Simulation summary

Ge2S3 [Pnma], at a temperature of 600 K; r²SCAN+rVV10; lattice contribution to the thermal conductivity: 1.6 W/m·K; isotopically pure lattice thermal conductivity: 1.7 W/m·K; lattice thermal conductivity at a grain size of 100 nm: 1.5 W/m·K; lattice thermal diffusivity α_L: 0.84 mm²/s; volumetric heat capacity at constant volume: 1.95 MJ/(m³ K); heat-capacity-weighted mean anharmonic linewidth relative to frequency (%): 5.8
MnGa2MoO6 (manganese gallium molybdenum oxide) [C2/c], at a temperature of 300 K; r²SCAN+U; κ_L along a: 9.0 W/m·K; phonon thermal conductivity along b: 9.6 W/m·K; lattice thermal conductivity along [001]: 13 W/m·K
NdPS [Pnma], at a temperature of 600 K; r2SCAN; lattice contribution to the thermal conductivity: 2.9 W/m·K; isotopically pure lattice thermal conductivity: 2.9 W/m·K; lattice thermal conductivity at a grain size of 100 nm: 2.3 W/m·K; lattice thermal diffusivity α_L: 1.6 mm²/s; volumetric heat capacity at constant volume: 1.83 MJ/(m³ K); heat-capacity-weighted mean anharmonic linewidth relative to frequency (%): 2.3
Ba3Mn2V4O14F2 [C2/m], at a temperature of 600 K; r²SCAN+U; lattice contribution to the thermal conductivity: 1.1 W/m·K; isotopically pure lattice thermal conductivity: 1.1 W/m·K; lattice thermal conductivity at a grain size of 100 nm: 1.1 W/m·K; lattice thermal diffusivity α_L: 0.43 mm²/s; volumetric heat capacity at constant volume: 2.61 MJ/(m³ K); heat-capacity-weighted mean anharmonic linewidth relative to frequency (%): 7.3
Ba4Mn3HfO12 [R-3m], at 600 K; r²SCAN+U; lattice contribution to the thermal conductivity: 2.9 W/m·K; isotopically pure lattice thermal conductivity: 2.9 W/m·K; lattice thermal conductivity at a grain size of 100 nm: 2.4 W/m·K; lattice thermal diffusivity α_L: 0.99 mm²/s; volumetric heat capacity at constant volume: 2.91 MJ/(m³ K); heat-capacity-weighted mean anharmonic linewidth relative to frequency (%): 3.0
CuAlF6 [R-3], at 300 K; r2SCAN; κ_L along a: 14 W/m·K; phonon thermal conductivity along b: 14 W/m·K; lattice thermal conductivity along [001]: 20 W/m·K
KLi6BiO6 (potassium lithium bismuth oxide) [R-3m], at a temperature of 300 K; r2SCAN; lattice contribution to the thermal conductivity: 7.3 W/m·K; isotopically pure lattice thermal conductivity: 7.5 W/m·K; lattice thermal conductivity at a grain size of 100 nm: 5.0 W/m·K; lattice thermal diffusivity α_L: 2.5 mm²/s; volumetric heat capacity at constant volume: 2.91 MJ/(m³ K); heat-capacity-weighted mean anharmonic linewidth relative to frequency (%): 1.8
double perovskite Sr2FeSbO6 [P21/c], at a temperature of 600 K; r²SCAN+U; lattice contribution to the thermal conductivity: 1.8 W/m·K; isotopically pure lattice thermal conductivity: 1.8 W/m·K; lattice thermal conductivity at a grain size of 100 nm: 1.7 W/m·K; lattice thermal diffusivity α_L: 0.58 mm²/s; volumetric heat capacity at constant volume: 3.12 MJ/(m³ K); heat-capacity-weighted mean anharmonic linewidth relative to frequency (%): 7.1
CuFeCr4Se4S4 [F-43m], at 300 K; r2SCAN; lattice contribution to the thermal conductivity: 7.2 W/m·K; isotopically pure lattice thermal conductivity: 7.3 W/m·K; lattice thermal conductivity at a grain size of 100 nm: 3.7 W/m·K; lattice thermal diffusivity α_L: 3.6 mm²/s; volumetric heat capacity at constant volume: 1.99 MJ/(m³ K); heat-capacity-weighted mean anharmonic linewidth relative to frequency (%): 1.4
Ir3Si4 (iridium silicide) [Pnma], at a temperature of 600 K; r2SCAN (remark: metallic, and in good metals electrons carry most of the heat; the lattice part leaves out scattering by electrons, so may be too high); κ_L along a: 3.8 W/m·K; phonon thermal conductivity along b: 4.6 W/m·K; lattice thermal conductivity along [001]: 3.9 W/m·K
Ca9O2F14 [P-3], at a temperature of 300 K; r2SCAN; κ_L along a: 2.7 W/m·K; phonon thermal conductivity along b: 2.7 W/m·K; lattice thermal conductivity along [001]: 2.8 W/m·K
UP2S6 [P42/m], at 300 K; r²SCAN+rVV10; lattice contribution to the thermal conductivity: 2.2 W/m·K; isotopically pure lattice thermal conductivity: 2.2 W/m·K; lattice thermal conductivity at a grain size of 100 nm: 1.3 W/m·K; lattice thermal diffusivity α_L: 1.6 mm²/s; volumetric heat capacity at constant volume: 1.39 MJ/(m³ K); heat-capacity-weighted mean anharmonic linewidth relative to frequency (%): 2.0
ScF3 (scandium(III) fluoride) [R-3c], at a temperature of 300 K; r2SCAN; κ_L along a: 3.9 W/m·K; phonon thermal conductivity along b: 3.9 W/m·K; lattice thermal conductivity along [001]: 4.4 W/m·K; vs experiment: ScF3 (Pm-3m): thermal conductivity = 9.6 W/(m K) (single crystal, 300 K, absolute steady-state axial heat flow)
delafossite AgAlO2 [R-3m], at 300 K; r2SCAN; κ_L along a: 46 W/m·K; phonon thermal conductivity along b: 46 W/m·K; lattice thermal conductivity along [001]: 38 W/m·K
ScZr3F15 (scandium zirconium fluoride) [R-3c], at a temperature of 600 K; r2SCAN; lattice contribution to the thermal conductivity: 2.1 W/m·K; isotopically pure lattice thermal conductivity: 2.1 W/m·K; lattice thermal conductivity at a grain size of 100 nm: 2.0 W/m·K; lattice thermal diffusivity α_L: 0.65 mm²/s; volumetric heat capacity at constant volume: 3.20 MJ/(m³ K); heat-capacity-weighted mean anharmonic linewidth relative to frequency (%): 7.2
Ca3Cu2Zn2P4 (calcium copper zinc phosphide) [P-3m1], at a temperature of 300 K; r2SCAN; lattice contribution to the thermal conductivity: 5.8 W/m·K; isotopically pure lattice thermal conductivity: 6.0 W/m·K; lattice thermal conductivity at a grain size of 100 nm: 3.9 W/m·K; lattice thermal diffusivity α_L: 2.8 mm²/s; volumetric heat capacity at constant volume: 2.05 MJ/(m³ K); heat-capacity-weighted mean anharmonic linewidth relative to frequency (%): 1.8
Cu4CrSe4 [I-42m], at 300 K; r2SCAN (remark: metallic, and in good metals electrons carry most of the heat; the lattice part leaves out scattering by electrons, so may be too high); κ_L along a: 2.9 W/m·K; phonon thermal conductivity along b: 2.9 W/m·K; lattice thermal conductivity along [001]: 2.6 W/m·K
MnFe4SiB2 [I4/mcm], at a temperature of 300 K; r2SCAN (remark: metallic, and in good metals electrons carry most of the heat; the lattice part leaves out scattering by electrons, so may be too high); lattice contribution to the thermal conductivity: 16 W/m·K; isotopically pure lattice thermal conductivity: 17 W/m·K; lattice thermal conductivity at a grain size of 100 nm: 10 W/m·K; lattice thermal diffusivity α_L: 4.8 mm²/s; volumetric heat capacity at constant volume: 3.39 MJ/(m³ K); heat-capacity-weighted mean anharmonic linewidth relative to frequency (%): 0.49
K2Y4Cu4Se9 (potassium yttrium copper selenide) [C2/m], at a temperature of 300 K; r2SCAN; lattice contribution to the thermal conductivity: 1.4 W/m·K; isotopically pure lattice thermal conductivity: 1.4 W/m·K; lattice thermal conductivity at a grain size of 100 nm: 1.1 W/m·K; lattice thermal diffusivity α_L: 0.82 mm²/s; volumetric heat capacity at constant volume: 1.67 MJ/(m³ K); heat-capacity-weighted mean anharmonic linewidth relative to frequency (%): 4.1
La2CoHfO6 (lanthanum cobalt hafnium oxide) [P21/c], at a temperature of 300 K; r²SCAN+U; κ_L along a: 4.2 W/m·K; phonon thermal conductivity along b: 3.3 W/m·K; lattice thermal conductivity along [001]: 4.0 W/m·K
CrNbO4 (chromium orthoniobate) [C2/m], at a temperature of 300 K; r²SCAN+U; κ_L along a: 18 W/m·K; phonon thermal conductivity along b: 28 W/m·K; lattice thermal conductivity along [001]: 17 W/m·K
La2Cu2O5 (lanthanum copper oxide) [C2/m], at a temperature of 600 K; r2SCAN; lattice contribution to the thermal conductivity: 2.7 W/m·K; isotopically pure lattice thermal conductivity: 2.7 W/m·K; lattice thermal conductivity at a grain size of 100 nm: 2.1 W/m·K; lattice thermal diffusivity α_L: 0.95 mm²/s; volumetric heat capacity at constant volume: 2.81 MJ/(m³ K); heat-capacity-weighted mean anharmonic linewidth relative to frequency (%): 6.5
BaCuSi2P3 [P21/m], at 300 K; r2SCAN; lattice contribution to the thermal conductivity: 1.7 W/m·K; isotopically pure lattice thermal conductivity: 1.7 W/m·K; lattice thermal conductivity at a grain size of 100 nm: 1.3 W/m·K; lattice thermal diffusivity α_L: 1.0 mm²/s; volumetric heat capacity at constant volume: 1.65 MJ/(m³ K); heat-capacity-weighted mean anharmonic linewidth relative to frequency (%): 1.7
CaRuO4 (calcium ruthenium oxide) [P-1], at a temperature of 300 K; r2SCAN; κ_L along a: 3.3 W/m·K; phonon thermal conductivity along b: 2.9 W/m·K; lattice thermal conductivity along [001]: 3.5 W/m·K
SrNiP2O7 [P21/c], at 600 K; r²SCAN+U; κ_L along a: 1.5 W/m·K; phonon thermal conductivity along b: 1.7 W/m·K; lattice thermal conductivity along [001]: 1.5 W/m·K
ScGa3N4 (scandium gallium nitride) [Cm], at a temperature of 300 K; r2SCAN; lattice contribution to the thermal conductivity: 66 W/m·K; isotopically pure lattice thermal conductivity: 70 W/m·K; lattice thermal conductivity at a grain size of 100 nm: 27 W/m·K; lattice thermal diffusivity α_L: 27 mm²/s; volumetric heat capacity at constant volume: 2.46 MJ/(m³ K); heat-capacity-weighted mean anharmonic linewidth relative to frequency (%): 0.41
Sr3TbRhO6 (strontium terbium rhodium oxide) [R-3c], at a temperature of 300 K; r2SCAN; κ_L along a: 4.2 W/m·K; phonon thermal conductivity along b: 4.2 W/m·K; lattice thermal conductivity along [001]: 7.4 W/m·K
La2SiO5 [P21/c], at 600 K; r2SCAN; κ_L along a: 1.8 W/m·K; phonon thermal conductivity along b: 1.7 W/m·K; lattice thermal conductivity along [001]: 2.0 W/m·K
CdInAsS [R3m], at a temperature of 300 K; r²SCAN+rVV10; lattice contribution to the thermal conductivity: 13 W/m·K; isotopically pure lattice thermal conductivity: 13 W/m·K; lattice thermal conductivity at a grain size of 100 nm: 5.4 W/m·K; lattice thermal diffusivity α_L: 8.9 mm²/s; volumetric heat capacity at constant volume: 1.46 MJ/(m³ K); heat-capacity-weighted mean anharmonic linewidth relative to frequency (%): 1.1
FeU2S5 (iron uranium sulfide) [C2/c], at a temperature of 600 K; r2SCAN; lattice contribution to the thermal conductivity: 1.2 W/m·K; isotopically pure lattice thermal conductivity: 1.2 W/m·K; lattice thermal conductivity at a grain size of 100 nm: 1.0 W/m·K; lattice thermal diffusivity α_L: 0.63 mm²/s; volumetric heat capacity at constant volume: 1.99 MJ/(m³ K); heat-capacity-weighted mean anharmonic linewidth relative to frequency (%): 5.9
Y3O3Se [R-3], at 300 K; r2SCAN; κ_L along a: 11 W/m·K; phonon thermal conductivity along b: 11 W/m·K; lattice thermal conductivity along [001]: 7.8 W/m·K
tetragonal spinel cadmium manganite, at a temperature of 600 K; r²SCAN+U; κ_L along a: 5.4 W/m·K; phonon thermal conductivity along b: 5.4 W/m·K; lattice thermal conductivity along [001]: 2.6 W/m·K